{"compound": "CaIrCoSi2", "space_group": "I-4m2", "method": "HSE06", "formation energy per atom [eV atom⁻¹]": -0.74}
{"compound": "Ti8FeAu3", "space_group": "P4/mmm, #123", "method": "r²SCAN", "formation energy per atom [eV atom⁻¹]": -0.30}
{"compound": "MgCdZn2O4", "space_group": "Pmm2, #25", "method": "SCAN", "remark": "doubtful: it includes the strain energy of another functional's geometry", "formation energy per atom [eV atom⁻¹]": -1.84}
{"compound": "Cs3Cu2MnCl8", "space_group": "P21/m, #11", "method": "r²SCAN+U+rVV10", "formation energy per atom [eV atom⁻¹]": -1.59}
{"compound": "AlB2-type TiB2", "method": "HSE06", "formation energy per atom [eV atom⁻¹]": -1.15, "experimental value": "formation enthalpy -323.9 kJ/mol"}
{"compound": "CaAl2GeO6", "space_group": "P-1", "method": "r²SCAN", "formation energy per atom [eV atom⁻¹]": -2.91}
{"compound": "Sr3YSn6", "space_group": "R-3c, #167", "method": "r²SCAN", "formation energy per atom [eV atom⁻¹]": -0.62}
{"compound": "Ti2CdI4", "space_group": "C2/m", "method": "PET-OMat-S (machine-learned potential)", "remark": "doubtful: it relaxed to a cell whose proportions differ from the given one's by over 8%", "formation energy per atom [eV atom⁻¹]": -0.64}